DFT results

Q: What does r2SCAN+rVV10 give for La5PdTe4 (space group I4/mmm)?
A: The permittivity at 633 nm (ε1) is 3.2 and the permittivity at 633 nm (ε2) is 4.4.

Q: What does r²SCAN give for Sc2Ni2Zn (space group P4/mbm)?
A: The reflectance (450 nm) is 55 %, the reflectance (550 nm) is 58 %, the reflectance (633 nm) is 63 % and the reflectance (650 nm) is 64 %.

Q: What does r²SCAN give for ordered Sr0.5Ca0.5Ge2 (space group Immm)?
A: The plasma frequency is 5.25 eV, the rms Fermi velocity is 9.12 ×10⁵ m/s, the resistivity times mean free path is 16.9 ×10⁻¹⁶ Ω m², the lowest plasma frequency is 3.67 eV, the highest plasma frequency is 6.77 eV and the resistivity times mean free path along best axis is 11.3 ×10⁻¹⁶ Ω m².

Task: estimate the rev-vdW-DF2 result for the (11-20) surface plane of VWTaC3 (space group P3m1) (7.6 Å thick) (remark: doubtful: it includes the strain energy of another functional's geometry).
Answer: surface energy 3.3 J/m²

Q: What does r2SCAN+rVV10 and r2SCAN give for Cd3TeS2 (space group Fdd2)?
A: The elastic constant (C11) is 79.0 GPa, the elastic constant (C12) is 35.2 GPa, the elastic constant (C13) is 49.4 GPa, the elastic constant (C22) is 80.1 GPa, the elastic constant (C23) is 49.3 GPa and the elastic constant (C33) is 65.9 GPa.

Task: estimate the r²SCAN result for Mg8ZnIn5 (space group I-4).
Answer: plasma frequency 5.06 eV, rms Fermi velocity 7.66 ×10⁵ m/s, resistivity times mean free path 15.9 ×10⁻¹⁶ Ω m², lowest plasma frequency 4.97 eV, highest plasma frequency 5.10 eV and resistivity times mean free path along best axis 15.4 ×10⁻¹⁶ Ω m²

Task: estimate the mTASK result for rock-salt LaP (space group Fm-3m) (geometry: r2SCAN-rVV10).
Answer: computed band gap 0.7 eV

Task: estimate the r2SCAN+rVV10 result for Ag3Sb4Te8 (space group C2/m).
Answer: net moment 0.0 μB per atom

Task: estimate the HSE06 result for a random solid solution of ZrSe1.875S1.125 (space group P21/m).
Answer: computed band gap with spin-orbit coupling 1.42 eV, computed least direct gap 1.60 eV and computed gap bowing 0.43 eV

Q: What does r²SCAN give for ordered Cd0.25Hg0.75S (space group P-43m) (same cell size and shape as MgHg3S4)?
A: The lowest optical phonon at the zone centre (negative if imaginary) is 10.65 cm⁻¹.

Task: estimate the r²SCAN result for UOs3B2 (space group P6/mmm).
Answer: absorption of a small sphere in water (400 to 700 nm) 11 μm²/μm³ and absorption of a small sphere in water (700 to 1350 nm) 3.5 μm²/μm³

Q: What does r²SCAN give for BaAuGa (space group P213)?
A: The nearest neighbours (Au–Ga) is 2.52 Å and the nearest neighbours (Ba–Au) is 3.34 Å.

Task: estimate the r2SCAN+rVV10 with HSE06 band edges result for oxygen on the nitrogen site (ON) in C14H10Br2Cu2N4 (space group C2/c) (at (0.07, 0.27, 0.09), Wyckoff 8f, μi from equilibrium with the crystal's decomposition phases) (remark: further charges may be stable).
Answer: formation energy with Fermi level in mid gap 2.07 eV

Q: What does SevenNet-0+D3(BJ) (machine-learned potential) give for a nanosheet of CuBiSeTe (space group R-3m) (thickness 1 layer)?
A: The energy of formation is -0.1 eV per atom.

Q: What does HSE06+SOC give for Ba2RhTeO6 (space group R-3m)?
A: The undoped conductivity over relaxation time (900 K) is 0.0014 ×10¹⁸ per Ω m s.

Q: What does r²SCAN give for Ga16Sn7OsO32 (space group Cm)?
A: The volume is 15 Å³ per atom.

Q: What does SG4 give for ZnHg4Se2Te3 (space group I-4m2) (same cell size and shape as CdHg4Se2Te3)?
A: The bulk modulus is 38 GPa.

Task: estimate the r²SCAN result for La3Rh2Al9 (space group Immm).
Answer: absorption of a small sphere in water (400 to 700 nm) 14 μm²/μm³ and absorption of a small sphere in water (700 to 1350 nm) 4.2 μm²/μm³

Q: What does r2SCAN+rVV10 give for amorphous (Si0.1Te0.9)O2 (remark: a learned potential made the glass; this method failed its lab check; its conductivities tend to be low)?
A: The Allen-Feldman thermal conductivity (600 K) is 0.603 W/(m K).

Task: estimate the r²SCAN result for ScPd4 (space group Imma).
Answer: width of hyperbolic range 0.00 eV and mean interband ε2 from 800 to 2500 nm 32

Task: estimate the r²SCAN result for Zn4Ga (space group R-3m).
Answer: reflectance (450 nm) 80 %, reflectance (550 nm) 80 %, reflectance (633 nm) 88 % and reflectance (650 nm) 89 %

Q: What does r²SCAN give for MoCo2Pt (space group I-4m2)?
A: The absorption of a small sphere in water (400 to 700 nm) is 6.8 μm²/μm³ and the absorption of a small sphere in water (700 to 1350 nm) is 3.1 μm²/μm³.

Task: estimate the HSE06 result for antifluorite Rb2O.
Answer: electronic permittivity 2.97, refractive index 1.72, birefringence 0.000, reflectance below the gap 0.071 and electronic polarisability 7.09 Å³ per formula unit

Task: estimate the r²SCAN result for In3Al3NP5 (space group P3m1) (at 3 GPa).
Answer: change in volume -3.231 %

Q: What does r2SCAN+rVV10 with HSE06 band edges give for nitrogen on the oxygen site (NO) in anti-Ruddlesden–Popper Ca4Bi2O (at the chemical potential limit most favorable to the defect)?
A: The formation energy with Fermi level in mid gap is -0.40 eV.

Task: estimate the HSE06+SOC result for electron transport in RuSbAs (space group Pmn21).
Answer: Seebeck coefficient at 900 K (doping 1e+19 per cm³) -406 μV/K, Seebeck coefficient at 900 K (doping 1e+20 per cm³) -266 μV/K and Seebeck coefficient at 900 K (doping 1e+21 per cm³) -113 μV/K

Task: estimate the r2SCAN+rVV10 result for K2Te3 (space group Pnma).
Answer: volume 37 Å³ per atom
In the lab, it shows a volume of 38.32 Å³/atom (diffraction).

Q: What does r2SCAN+rVV10 give for amorphous Si52Al28Ge20 oxide (remark: a learned potential made the glass)?
A: The Cahill-Pohl minimum thermal conductivity at 300 K is 0.99 W/(m K), the Cahill-Pohl minimum thermal conductivity at high temperature is 1.1 W/(m K), the longitudinal speed of sound is 5.44 km/s and the transverse speed of sound is 3.22 km/s.

Q: What does r²SCAN give for the (100) surface plane of BiMnO3 (space group Pnma)?
A: The surface ionization energy is 5.1 eV.

Q: What does MACE-MPA-0 (machine-learned potential) give for ordered Ti0.5Zr0.5Mo2 (space group F-43m)?
A: The volume is 18 Å³ per atom.

Q: What does r²SCAN give for a neutral missing cobalt atom (VCo) (site 2 of 5) in FeCo14Ge (space group P4/mmm) (32-atom supercell)?
A: The density of states within about 0.4 eV of the Fermi level is 0.813 states/eV per atom, the spin polarisation near the Fermi level is -67.12 %, the net spin moment of the cell is 52.21 μB and the largest spin moment on one atom is 2.827 μB.

Task: estimate the r2SCAN+rVV10 shifted to the HSE06 gap result for C7H7ClN2O3 (space group C2/c).
Answer: refractive index at long wavelengths 1.80, electronic permittivity 3.22, refractive index at 589 nm 1.86, birefringence at long wavelengths 0.396, birefringence at 589 nm 0.450 and Abbe number 14